Computed values

With r2SCAN+U, we obtain for NaNiF3 in Cmcm a gap slope with pressure of 1.2 meV/GPa, a computed gap slope with log volume of -0.09 eV, a computed least direct gap slope with log volume of -0.35 eV, a log moment slope with log volume of 0.00 and a hydrostatic bulk modulus of 75.7 GPa.
With r2SCAN+U, we obtain for VCrO4-III a gap slope with pressure of -11.1 meV/GPa, a computed gap slope with log volume of 1.15 eV, a computed least direct gap slope with log volume of 1.45 eV, a log moment slope with log volume of 0.19 and a hydrostatic bulk modulus of 103 GPa. As measured, it has a bulk modulus of 63 GPa (orthorhombic VCrO4-type (phase III), 300 K, high-pressure powder XRD). As measured, VCrO4 (phase II) has a pressure slope of the gap of 1.9 meV/GPa (optical absorption).
Calculations on LuPS4 in P2_1/c with r2SCAN+rVV10 yield a gap slope with pressure of -36.5 meV/GPa, a computed gap slope with log volume of 0.81 eV, a computed least direct gap slope with log volume of 0.81 eV and a hydrostatic bulk modulus of 22.2 GPa.
Calculations on Mg2(BO3)F in Pnma with r2SCAN yield a gap slope with pressure of 52.8 meV/GPa, a computed gap slope with log volume of -6.88 eV, a computed least direct gap slope with log volume of -6.67 eV and a hydrostatic bulk modulus of 130 GPa.
With r2SCAN, we obtain for Na2TeO4 in Pbcn a gap slope with pressure of 53.4 meV/GPa, a computed gap slope with log volume of -3.74 eV, a computed least direct gap slope with log volume of -3.74 eV and a hydrostatic bulk modulus of 70.0 GPa.
Calculations on cubic CaSiO3 perovskite with r2SCAN yield a gap slope with pressure of 65.8 meV/GPa, a computed gap slope with log volume of -16.0 eV, a computed least direct gap slope with log volume of -16.6 eV and a hydrostatic bulk modulus of 244 GPa. Measurements on it find a bulk modulus of 236 GPa (cubic perovskite, 300 K, isothermal, compression).
With r2SCAN+U, we obtain for FeZnSi2O6 in C2/c a gap slope with pressure of -25.0 meV/GPa, a computed gap slope with log volume of 2.10 eV, a computed least direct gap slope with log volume of 2.08 eV, a log moment slope with log volume of 0.01 and a hydrostatic bulk modulus of 84.1 GPa.
With r2SCAN, we obtain for Rb2PtC2 in P-3m1 a gap slope with pressure of 37.0 meV/GPa, a computed gap slope with log volume of -1.04 eV, a computed least direct gap slope with log volume of -1.02 eV and a hydrostatic bulk modulus of 28.2 GPa.
With r2SCAN, we obtain for K2CdPt2O6 in C2/m a gap slope with pressure of 28.5 meV/GPa, a computed gap slope with log volume of -2.33 eV, a computed least direct gap slope with log volume of -2.26 eV and a hydrostatic bulk modulus of 81.5 GPa.
With r2SCAN+U+rVV10, we obtain for FeNaK3Cl6 in C2/m a gap slope with pressure of -17.2 meV/GPa, a computed gap slope with log volume of 0.30 eV, a computed least direct gap slope with log volume of 0.27 eV, a log moment slope with log volume of 0.01 and a hydrostatic bulk modulus of 17.4 GPa.
Calculations on Cr2MnK2S6 in C2/m with r2SCAN yield a gap slope with pressure of 24.2 meV/GPa, a computed gap slope with log volume of -1.15 eV, a computed least direct gap slope with log volume of -0.94 eV, a log moment slope with log volume of 0.38 and a hydrostatic bulk modulus of 47.7 GPa.
Calculations on BiYSr2O6 in R-3 with r2SCAN yield a gap slope with pressure of 50.6 meV/GPa, a computed gap slope with log volume of -6.39 eV, a computed least direct gap slope with log volume of -7.03 eV and a hydrostatic bulk modulus of 126 GPa.
With r2SCAN+rVV10, we obtain for C12H12Cu3N8 in P-1 a gap slope with pressure of -64.6 meV/GPa, a computed gap slope with log volume of 1.00 eV, a computed least direct gap slope with log volume of 1.15 eV and a hydrostatic bulk modulus of 15.5 GPa.
With r2SCAN+U+rVV10, we obtain for C3H3LiMnO6 in P2_13 a gap slope with pressure of -213 meV/GPa, a computed gap slope with log volume of 3.77 eV, a computed least direct gap slope with log volume of 3.80 eV, a log moment slope with log volume of 0.01 and a hydrostatic bulk modulus of 17.7 GPa.
Calculations on HfSe3 in Cmcm with r2SCAN+rVV10 yield a gap slope with pressure of -151 meV/GPa, a computed gap slope with log volume of 4.97 eV, a computed least direct gap slope with log volume of 4.64 eV and a hydrostatic bulk modulus of 32.8 GPa.
With r2SCAN, we obtain for SnZnF4 in C2/c a gap slope with pressure of -15.9 meV/GPa, a computed gap slope with log volume of 0.34 eV, a computed least direct gap slope with log volume of 0.10 eV and a hydrostatic bulk modulus of 21.3 GPa.
Calculations on MoCl3 in P-31c with r2SCAN+U+rVV10 yield a gap slope with pressure of -44.1 meV/GPa, a computed gap slope with log volume of 0.80 eV, a computed least direct gap slope with log volume of 0.42 eV, a log moment slope with log volume of 0.08 and a hydrostatic bulk modulus of 18.1 GPa.
Calculations on CaMg2FeH8 in P-3m1 with r2SCAN yield a gap slope with pressure of 20.8 meV/GPa, a computed gap slope with log volume of -1.23 eV, a computed least direct gap slope with log volume of -1.44 eV and a hydrostatic bulk modulus of 59.2 GPa.
With r2SCAN, we obtain for AuCu2PS4 in I-42m a gap slope with pressure of 47.8 meV/GPa, a computed gap slope with log volume of -4.06 eV, a computed least direct gap slope with log volume of -3.81 eV and a hydrostatic bulk modulus of 84.8 GPa.
With r2SCAN, we obtain for IrPTe in P21/c a gap slope with pressure of 15.2 meV/GPa, a computed gap slope with log volume of -2.32 eV, a computed least direct gap slope with log volume of -2.53 eV and a hydrostatic bulk modulus of 153 GPa.
With r2SCAN+rVV10, we obtain for SiAsTe3 in R-3 a gap slope with pressure of -49.6 meV/GPa, a computed gap slope with log volume of 1.18 eV, a computed least direct gap slope with log volume of 2.68 eV and a hydrostatic bulk modulus of 23.8 GPa.
With r2SCAN+U, we obtain for FeKAs2O7 in P-1 a gap slope with pressure of 11.1 meV/GPa, a computed gap slope with log volume of -0.47 eV, a log moment slope with log volume of -0.01 and a hydrostatic bulk modulus of 42.5 GPa.
Calculations on MoFeBa2O6 in Immm with r2SCAN+U yield a gap slope with pressure of -37.1 meV/GPa, a computed gap slope with log volume of 5.07 eV, a computed least direct gap slope with log volume of 5.07 eV, a log moment slope with log volume of -0.13 and a hydrostatic bulk modulus of 137 GPa. When MoFeBa2O6 (tetragonal double perovskite, I4/mmm) is measured, the bulk modulus is 190 GPa (290 K, equation-of-state fit to 4.7 GPa, pressure derivative 4, high-pressure neutron diffraction).
With r2SCAN+U, we obtain for Fe2MgO4 in Cmcm a gap slope with pressure of -12.0 meV/GPa, a computed gap slope with log volume of 2.29 eV, a computed least direct gap slope with log volume of 2.29 eV, a log moment slope with log volume of 0.09 and a hydrostatic bulk modulus of 191 GPa. Experiment gives Fe2MgO4 (spinel, Fd-3m) a bulk modulus of 170.5 GPa (300 K, powder XRD equation of state).
Calculations on Na3Co2SbO6 in C2/m with r2SCAN+U yield a gap slope with pressure of 21.4 meV/GPa, a computed gap slope with log volume of -2.37 eV, a computed least direct gap slope with log volume of -2.11 eV, a log moment slope with log volume of 0.00 and a hydrostatic bulk modulus of 111 GPa.
With r2SCAN, we obtain for VNbCu6Se8 in P-42m a gap slope with pressure of 15.3 meV/GPa, a computed gap slope with log volume of -0.59 eV and a hydrostatic bulk modulus of 38.9 GPa.
Calculations on Sr2CuSe2O6Cl2 in P2_1/c with r2SCAN yield a gap slope with pressure of -28.7 meV/GPa, a computed gap slope with log volume of 1.51 eV, a computed least direct gap slope with log volume of 1.50 eV, a log moment slope with log volume of 0.06 and a hydrostatic bulk modulus of 52.7 GPa.
Calculations on InTeO3Cl in P2_1/c with r2SCAN+rVV10 yield a gap slope with pressure of 8.4 meV/GPa, a computed gap slope with log volume of -0.35 eV, a computed least direct gap slope with log volume of -0.54 eV and a hydrostatic bulk modulus of 41.9 GPa.
With r2SCAN, we obtain for NbInMg2O6 in R3 a gap slope with pressure of 14.3 meV/GPa, a computed gap slope with log volume of -2.34 eV, a computed least direct gap slope with log volume of -2.58 eV and a hydrostatic bulk modulus of 164 GPa.
With r2SCAN+rVV10, we obtain for MnN2O2 in P2_1/m a gap slope with pressure of -12.2 meV/GPa, a computed gap slope with log volume of 0.09 eV, a computed least direct gap slope with log volume of 0.16 eV, a log moment slope with log volume of 0.02 and a hydrostatic bulk modulus of 7.7 GPa.
With r2SCAN+U, we obtain for SnMnLaBaO6 in Cm a gap slope with pressure of -39.2 meV/GPa, a computed gap slope with log volume of 5.44 eV, a computed least direct gap slope with log volume of 5.07 eV, a log moment slope with log volume of 0.23 and a hydrostatic bulk modulus of 139 GPa.
With r2SCAN, we obtain for IrBaO4 in P-1 a gap slope with pressure of 27.7 meV/GPa, a computed gap slope with log volume of -1.64 eV, a computed least direct gap slope with log volume of -1.65 eV, a log moment slope with log volume of -0.16 and a hydrostatic bulk modulus of 59.2 GPa.